Computed values

When CuNi₃O₄ (P4/mmm, tetragonal) is calculated with r²SCAN, the maximum local magnetic moment is 1.57 μB, the Js is 0.00 T, the abs((N_↑ − N_↓)/(N_↑ + N_↓)) at EF is 0.0 % and the E(lowest non-FM order) − E(FM) is -111.7 meV per magnetic atom.

We ran HSE on Ba₂SrTaO₆ (I4/m, tetragonal) and found that its calculated minimum direct band gap is 0.30 eV.

We ran r²SCAN+rVV10 on KGeAs (P63mc) and found that its magnetization M is 0.0 μB per atom.

In the lab, SrPd2P2 (I4/mmm) shows a superconducting temperature of 0.7 K (by heat capacity, on a single crystal). When SrPd₂P₂ (I4/mmm, tetragonal) is calculated with isotropic Eliashberg theory in PBEsol, the isotropic Eliashberg Tc is 0.5 K.

When Zn₇S₂Se₅ (R3m, rhombohedral) is calculated with Stillinger-Weber (force field), the G_Hill is 29.85 GPa, the Hill-averaged Young's modulus is 78.92 GPa, the stiffness matrix element C11 is 114.7 GPa, the stiffness matrix element C12 is 54.03 GPa, the stiffness matrix element C13 is 51.69 GPa and the stiffness matrix element C33 is 121.9 GPa.

We ran GGA-PBEsol on Sr₂ZnN₂ (I4/mmm, tetragonal) (same cell size and shape as Ca₂ZnN₂) and found that its hole effective mass mh* harmonically averaged over directions is 0.581 m0.

When Na₃LuBr₆ (P3̄1c, trigonal) is calculated with GGA-PBE, the average volume per atom is 32 Å^3/atom.

When RbOH·2H₂O (I4mm, tetragonal) is calculated with r²SCAN+rVV10, the volumetric mass density is 2.72 g/cm3, the energy relative to competing phases is 15 meV/atom and the cohesive energy (E_coh) is 3.58 eV per atom.

When MnCuGe (P6₃mc, hexagonal) is calculated with r²SCAN, the volumetric mass density is 7.20 g/cm3, the cohesive energy (E_coh) is 3.75 eV per atom and the electronic DOS g(EF) is 0.28 per eV per atom.

When B2AsSb (R3m) (+3% uniaxial strain along [0001]) is calculated with PBE0@PBE, the calculated bandgap is 1.7 eV.

We ran r²SCAN on PbGeO3 (Pm-3m) and found that its largest principal effective mass of holes is 0.62 m0, its vertical energy spacing from the valence band edge to the next band below is 1.47 eV, its minimum energy separation to the next conduction band for states near the CBM is 5.00 eV and its minimum VB1–VB2 splitting over states near the VBM is 1.29 eV.

When Ti2Ga (P63/mmc) is calculated with r²SCAN, the volumetric mass density is 5.68 g/cm3, the energy relative to competing phases is -6 meV/atom, the cohesive energy (E_coh) is 4.53 eV per atom and the electronic DOS g(EF) is 0.70 per eV per atom.

As measured, SrWO4 (I41/a) has a formation enthalpy of -1639 kJ/mol (298 K, Barin's thermochemical tables). When scheelite SrWO₄ is calculated with DFT-LDA, the ΔEf is -3.0 eV per atom.

We ran HSE on ZrIBr (Pnma) and found that its calculated minimum direct band gap is 0.92 eV.

We ran r²SCAN on the (010) face of Ta₃WMo₂ (Amm2, orthorhombic) (4.8 Å thick film) and found that its surface formation energy is 3.3 J/m^2.

When LiCu₂Ge (Fm3̄m, cubic) is calculated with r²SCAN, the transparency bandwidth above the lowest plasmon energy is 0.09 eV, the energy width of the hyperbolic regime is 0.00 eV, the CIELAB chroma is 52, the L* is 59, the CIELAB a* is 49 and the b* color value (+ yellow, − blue) is -17.

When KBiNi₂O₄ (P4/mmm, tetragonal) is calculated with r²SCAN+rVV10, the bulk modulus B0 is 104 GPa.

We ran r²SCAN+rVV10 on CsRbCu₄O₃ (C2/m, monoclinic) (spin polarization neglected) and found that its ΔEf is -0.9 eV per atom.

When H₄P₃O₂Cl₇ (P1, triclinic) is calculated with r²SCAN+D4, the volumetric mass density is 1.83 g/cm3 and the energy relative to competing phases is 81 meV/atom.

Experimentally, Cu (Fm-3m) has a volume of 11.79 Å³/atom (293 K, diffraction). We ran EAM (force field) on Cu and found that its average volume per atom is 12 Å^3/atom.

We ran GGA-PBE on ordered AgTe₀.₅Se₀.₅ (Pca2₁, orthorhombic) and found that its calculated bandgap is 0.3 eV.

As measured, ZrP (Fm-3m) has a volume of 18.30 Å³/atom (diffraction). We ran r²SCAN on ZrP (P6₃/mmc, hexagonal) and found that its average volume per atom is 19 Å^3/atom.

When FeNiAs₂ (P2₁/m, monoclinic) (double counting: fixed, kelvin: 600) is calculated with PBEsol+DMFT at 600 K with a fixed double counting, paramagnetic, the energy gap from paramagnetic DMFT is 0.0 eV, the mass renormalisation factor within DMFT is 2.0, the coefficient of the T-linear electronic heat capacity per formula unit in DMFT is 16.8 mJ/(mol K²), the maximum persistent local moment μ_loc (one Cartesian component, paramagnetic DMFT) is 0.9 μB and the highest DMFT-calculated instantaneous local moment along the quantization axis is 1.95 μB.

When hexagonal close-packed Ca (input structure: Cmcm, No. 63) is calculated with GGA-PBEsol, the in-plane ρ0 × λ (⊥ c) is 27.10 10⁻¹⁶ Ω m², the ρ0 × λ (∥ c) is 16.05 10⁻¹⁶ Ω m² and the total energy with respect to the face-centered cubic phase is 2.03 meV/atom.